Calculated properties

## BiSn2Pd9 (#123)
GGA-PBEsol results
elastic constant C33: 233.2 GPa
elastic constant C44: 72.61 GPa
Poisson's ratio (Hill average): 0.339

## ZnCa2SeO6 (#146), with the lattice vectors of Ca2ZnWO6
GGA-PBEsol results
elastic constant C33: 50.16 GPa
elastic constant C44: 25.27 GPa
Poisson's ratio (Hill average): 0.279
longitudinal speed of sound in a polycrystal: 4.487 km/s
transverse speed of sound in a polycrystal: 2.485 km/s
elastic Debye temperature: 361.4 K

## PdBa2Te (#166)
HSE results
elastic constant C33: 45.12 GPa
elastic constant C44: 19.82 GPa
Poisson's ratio (Hill average): 0.271
longitudinal speed of sound in a polycrystal: 3.014 km/s
transverse speed of sound in a polycrystal: 1.690 km/s
elastic Debye temperature: 164.4 K

## AgCo2Si4 (#166)
GGA-PBEsol results
elastic constant C33: 313.8 GPa
elastic constant C44: 29.81 GPa
Poisson's ratio (Hill average): 0.336
longitudinal speed of sound in a polycrystal: 5.965 km/s
transverse speed of sound in a polycrystal: 2.968 km/s
elastic Debye temperature: 412.7 K

## γ-Ni31Si12
LDA results
elastic constant C33: 360 GPa
elastic constant C44: 66.7 GPa
elastic constant C66: 82.1 GPa

## 6H-silicon carbide
GGA-PBEsol results
elastic constant C33: 545.4 GPa
elastic constant C44: 159.3 GPa
Poisson's ratio (Hill average): 0.172
Vickers hardness (empirical estimate): 28.10 GPa
longitudinal speed of sound in a polycrystal: 12.08 km/s
transverse speed of sound in a polycrystal: 7.601 km/s
experimental value: C33 = 564 GPa (6H, 70 to 300 K), C44 = 169 GPa (6H, single crystal), Poisson's ratio = 0.16 (α (mainly 6H), ceramic, hot-pressed, Al-based sintering aid, ultrasonic wave speeds), microindentation hardness = 25 GPa (6H, 300 K), longitudinal speed of sound = 13260 m/s, or 13.26 km/s (6H, 300 K); SiC (phase not stated): transverse speed of sound = 7.49 km/s

## zircon terbium vanadate
optB86b-vdW results
elastic constant C33: 312 GPa
elastic constant C44: 45.6 GPa
elastic constant C66: 15.6 GPa
experimental value: C66 = 13.1 GPa

## CuAuSrSi2 (#119)
HSE results
elastic constant C33: 166.1 GPa
elastic constant C44: 61.84 GPa
Poisson's ratio (Hill average): 0.257
longitudinal speed of sound in a polycrystal: 4.728 km/s
transverse speed of sound in a polycrystal: 2.703 km/s
elastic Debye temperature: 337.0 K